compound  space group  system  theory  result  lab value
rhombohedral Be15B2C7  R3m  -  r2SCAN  calculated least direct gap 0.85 eV  -
beta-boric oxide  Cmc2_1  -  HSE06  calculated least direct gap 10.89 eV  -
orthorhombic potassium molybdenum rhenium oxide (K5Mo3Re8O31)  Amm2  -  r2SCAN  formation energy -1.93 eV/atom  -
hexagonal InGaO3  P63/mmc  +1.6% uniaxial strain along [0001]  PBEsol  volume 11.7 Å³/atom  unstrained InGaO3 (P63/mmc): volume 11.42 Å³/atom (diffraction)